We ran AM05 on a Zr-for-Hf substitution in tetragonal intermetallic Hf2Zn (I4/mmm) (substitution level 1/18) (remark: doubtful: it includes the strain energy of another functional's geometry) and found that its substitution energy E_sub is 0.0 eV. When rhombohedral intermetallic Nb7Pt (R-3m) is calculated with r2SCAN, the modulus of rigidity (G) is 69.7 GPa, the elastic modulus is 187 GPa, the Poisson's coefficient ν is 0.34, the mass density is 10 g/cm³, the bulk modulus B is 193 GPa and the universal anisotropy index (5G_V/GR + KV/KR − 6) is 0.10. We ran HSE06+SOC on p-type carriers in tetragonal lanthanum gallium oxide LaGaO3 (I4/mcm) and found that its thermoelectric power (TEP) at 300 K with doping of 1e+18 per cubic centimetre is 555 μV/K, its thermoelectric power (TEP) at 300 K with doping of 1e+19 per cubic centimetre is 362 μV/K, its thermoelectric power (TEP) at 300 K with doping of 1e+20 per cubic centimetre is 205 μV/K and its thermoelectric power (TEP) at 300 K with doping of 1e+21 per cubic centimetre is 163 μV/K. When tetragonal Cs2PoBr2Cl4 (I4/mmm) is calculated with r2SCAN+rVV10, the Vzz at the Br nucleus is 31.8 ×10²¹ V/m², the (Vxx − Vyy)/Vzz at the Br site is 0.00, the modulus of the bromine nuclear quadrupole coupling e²Qq/h is 237 MHz, the highest nuclear quadrupole resonance frequency of bromine is 119 MHz, the Vzz at the Cl nucleus is 13.9 ×10²¹ V/m² and the (Vxx − Vyy)/Vzz at the Cl site is 0.05. We ran r2SCAN on hexagonal intermetallic Nb2Co3Ga (P63/mmc) and found that its product of resistivity and electron mean free path along the least favourable axis is 22.7 ×10⁻¹⁶ Ω m² and its current spin polarisation P is 38 %. When tetragonal indium aluminum phosphide InAlP2 (I-42d) is calculated with r2SCAN shifted to the HSE06 gap, the refractive index for 589 nm light polarised normal to the c axis is 3.13 and the real part of the refractive index for E ∥ c at 589 nm is 3.08. In experiments on InAlP2 (alloy, F-43m), the refractive index is 2.9251 (film, at 1735.21 nm, spectroscopic ellipsometry at 1.735 µm). We ran r2SCAN+rVV10 on monoclinic potassium silver magnesium sulfide KAgMgS2 (P2/c) and found that its Vzz at the K nucleus is 1.15 ×10²¹ V/m², its (Vxx − Vyy)/Vzz at the K site is 0.74, its modulus of the potassium nuclear quadrupole coupling e²Qq/h is 1.67 MHz, its highest nuclear quadrupole resonance frequency of potassium is 0.908 MHz, its Vzz at the Ag nucleus is -23.5 ×10²¹ V/m² and its (Vxx − Vyy)/Vzz at the Ag site is 0.36. When Te vacancy in LaAgOTe (P4/nmm) is calculated with HSE06, the (2+/0) CTL above the VBM is 0.54 eV, the (2+/0) CTL below the CBM is 1.85 eV, the (0/-) CTL above the VBM is 1.82 eV and the (0/-) CTL below the CBM is 0.58 eV. We ran MACE-MPA-0 (machine-learned potential) on tetragonal intermetallic CaTiPt2Al (I-4m2) and found that its E_form is -1.0 eV/atom. We ran r2SCAN with HSE06 band edges on Sc on the In site in rhombohedral scandium indium sulfide ScInS2 (R-3m) (under the most favorable growth conditions for the defect) (remark: further charges may be stable) and found that its E_form (EF at midgap) is 1.74 eV. We ran rev-vdW-DF2 on WLi2O4-I and found that its E_form is -2.4 eV/atom. When it is measured, the formation enthalpy is -1603.7 kJ/mol, or -2.3745 eV/atom (hexagonal, 298 K). We ran r2SCAN+rVV10 on C15 YRh2(111) deposited on antifluorite Mg2Si(111) and found that its shortest interatomic distance across the interface is 2.43 angstrom and its interface dipole Δ is 0.41 eV. We ran r2SCAN+rVV10 on rhombohedral barium lanthanum scandium sulfide Ba3LaScS6 (R-3c) and found that its cell volume per atom is 27 Å³/atom. We ran r2SCAN on orthorhombic lanthanum platinum germanide La2Pt3Ge (Pmm2) and found that its C44 is 4.7 GPa, its C55 is 26.1 GPa and its C66 is 28.3 GPa. When a Fe-for-Si substitution in Zr16.67Si16.67O66.67 glass (mean of the individual site values) is calculated with HSE06 (remark: this method missed its lab check; a learned potential made the glass), the vertical charge transition level above the VBM, charge -2 to -1 is 2.46 eV and the vertical trap depth below the conduction band edge for q = -2 → -1 is 3.11 eV. We ran r2SCAN, against HSE06's band edges on an interstitial Cl atom in rhombohedral Zn4SeS3 (R3m) and found that its donor level below the CBM is 1.30 eV, its acceptor level position above Ev is 1.42 eV and its deepest defect level measured from the nearest band edge is 1.30 eV. When SrRu2Sn2B (P4/mmm) is calculated with r2SCAN (remark: metallic, and in good metals electrons carry most of the heat), the B/G is 1.51, the vl is 5.17 km s⁻¹, the sound velocity vT (shear mode) is 3.07 km s⁻¹, the average speed of sound is 3.40 km s⁻¹, the Debye temperature is 378 K and the minimum lattice thermal conductivity is 0.88 W/m-K. We ran r2SCAN+rVV10 with HSE06 band edges on an orthorhombic Cu3Sn(100) contact to tetragonal ZrO2(100) (remark: this method failed a lab check: a barrier's change between two metals on one substrate) and found that its n-type Schottky barrier height is 2.20 eV and its p-type Schottky barrier height is 3.49 eV. We ran r2SCAN on tetragonal gallium chromium rhodium oxide GaCrRhO6 (P42nm) and found that its product of resistivity and electron mean free path along the least favourable axis is 57.1 ×10⁻¹⁶ Ω m² and its current spin polarisation P is 100 %. We ran r2SCAN on a Cu-for-Ni substitution (site 1 of 3) in orthorhombic intermetallic Zr8Ni3Au (C222) (substitution level 1/9) and found that its density of states N(E) averaged over approximately EF ± 0.4 eV is 1.106 states/eV per atom. We ran r2SCAN on tetragonal intermetallic Hf5MnZn4 (P4/mmm) and found that its modulus of rigidity (G) is 64 GPa and its elastic modulus is 165 GPa. We ran r2SCAN+DMFT at 600 K on V4O7 (P-1) and found that its fraction of states at the poorer edge of the gap from a single magnetic species in dynamical mean-field theory is 44 %. When rhombohedral lanthanum cerium aluminum oxide LaCeAl2O6 (R32) is calculated with r2SCAN+U, the cell volume per atom is 11 Å³/atom. We ran r2SCAN+U+rVV10 on monoclinic CuN4O10 (P21/m) and found that its ⟨q_Bader⟩(Cu) is 1.32 e, its ⟨q_Bader⟩(N) is 0.91 e and its ⟨q_Bader⟩(O) is -0.50 e.